compound  symmetry  case  experimental value  functional  remark  result
CrB-type SrGe  -  -  a = 4.808, b = 11.36, c = 4.169 Å (on the paper's own axes)  r2SCAN  -  a 4.829 angstrom; unit cell dimension b 11.36 angstrom; c-axis lattice parameter 4.203 angstrom
VMo2NiP4  P-3m1  -  -  r2SCAN  -  mean V spin magnetic moment including the spin polarization it induces 0.94 μB
orthorhombic NbAuLi  Cmme  at 6 GPa  -  PET-OMat-S (machine-learned potential)  -  lowest zone-centre optic mode frequency (negative when imaginary) 38.41 cm⁻¹
rhombohedral Bi2MnPdO6  R3  -  -  r²SCAN+U shifted to the HSE06 gap  -  RI at 589 nm (polarization ⊥ c) 3.50; index of refraction along c at a wavelength of 589 nm 2.66
monoclinic LaY2ScSe4  P2/m  -  -  r2SCAN  -  σ_abs/V for a small spherical nanoparticle in water at λ = 400–700 nm 44 μm²/μm³; σ_abs/V for a small spherical nanoparticle in water at λ = 700–1350 nm 10 μm²/μm³
triclinic Ba2Cu7(AsO4)6  P-1  -  -  r2SCAN  -  Ba root mean square displacement (1D RMSD) at 298 K 0.092 angstrom; Cu root mean square displacement (1D RMSD) at 298 K 0.095 angstrom; As root mean square displacement (1D RMSD) at 298 K 0.074 angstrom; O root mean square displacement (1D RMSD) at 298 K 0.100 angstrom
Hf2AuAl3  R-3m  -  -  r2SCAN  -  interband contribution to ε_2 at 3 eV 13; interband contribution to ε_2 at 5 eV 13
tetragonal Ru2AlGa  P4/mmm  -  -  r2SCAN  -  lowest zone-centre optic mode frequency (negative when imaginary) 96.59 cm⁻¹
tetragonal Ta3VW4  P4/mmm  -  -  r2SCAN  -  modulus of elasticity in shear 65.8 GPa; Young's modulus (Y) 182 GPa; Poisson's ratio σ 0.38; calculated density 17 g cm⁻³; modulus of hydrostatic compression 256 GPa; universal elastic anisotropy index 0.28
AgGaGeSe4  I-4  -  -  r2SCAN  -  powder d_eff 40.9 pm/V; d_max for E(2ω) ∥ E(ω) 55.9 pm/V; Miller δ 0.168 pm/V
CsRb2TlCl6  R3  -  -  PBEsol  -  CBM effective mass 1.01 mₑ
Al0.8Si0.2OxNy glass (N/(N+O) = 0.5)  -  -  -  r²SCAN+rVV10  a learned potential made the glass  average Z*(Al) 2.69 e; average Z*(N) -2.32 e; average Z*(O) -2.01 e; average Z*(Si) 3.06 e
tetragonal HgBeS2  I-42d  Hg_S center, in the growth that favours it most  -  r²SCAN with HSE06 band edges  -  defect formation energy at the valence band maximum (q = +2) -0.86 eV; defect formation energy at the valence band maximum (q = 0) 3.21 eV; defect formation energy at the valence band maximum (q = -1) 5.60 eV; defect formation energy at the valence band maximum (q = -2) 8.26 eV
hexagonal PtS2  P63mc  at 300 K  -  r²SCAN+rVV10  -  frequency at 50% cumulative lattice thermal conductivity 82 cm⁻¹; frequency at 90% cumulative lattice thermal conductivity 126 cm⁻¹
tetragonal Co3RuIr4  P4/mmm  -  -  r²SCAN+SOC  -  magneto-crystalline anisotropy energy density K_MCA 6.36 MJ/m³; MCA energy 1.4 meV per magnetic atom; magnetic anisotropy field H_K 64 T; magnetic hardness parameter 11.30; theoretical limit of the magnetic energy product (BH)_max 12 kJ/m³; spin magnetization 0.25 T
rhombohedral In3GaNAs3  R3m  at 8 GPa  -  r2SCAN  -  V/N 21.8 Å3/atom
monoclinic K2Cr3Cl2F6  P21/c  -  -  r²SCAN+U  -  net magnetic moment μ 0.00 μB/atom
monoclinic MnRhPuO6  C2/c  -  -  HSE06  -  calculated smallest direct band-gap energy E_g,dir 1.33 eV
tetragonal Ta5Ru4Rh  P4/mmm  -  -  r2SCAN  -  interband contribution to ε_2 at 0.5 eV 68; interband contribution to ε_2 at 0.75 eV 71; interband contribution to ε_2 at 1 eV 30; interband contribution to ε_2 at 1.25 eV 24; interband contribution to ε_2 at 1.5 eV 22; interband contribution to ε_2 at 2 eV 24
rhombohedral La6NiIr2Pt  R3  -  -  r2SCAN  -  V/N 29.9 Å3/atom
Cu2MgSiSeS3  Cm  Se vacancy  -  r²SCAN with HSE06 band edges  -  emission linewidth at 300 K for electron capture by the +2 charge state 0.38 eV
tetragonal TiRh2Cu  P4/mmm  -  -  r2SCAN  -  Ti 3d contribution to N(E_F) in states per eV per Ti atom 0.43; Rh 4d contribution to N(E_F) in states per eV per Rh atom 1.22; Cu 3d contribution to N(E_F) in states per eV per Cu atom 0.58
Na2CuCoF6  P21/c  -  -  r²SCAN+U  -  distance between the nearest copper and fluorine atoms 1.90 angstrom; distance between the nearest cobalt and fluorine atoms 1.97 angstrom; distance between the nearest sodium and fluorine atoms 2.26 angstrom
cubic Ba2ZrPbO6  Fm-3m  +1% uniaxial strain along [111]  -  MS0  -  V/N 15.4 Å3/atom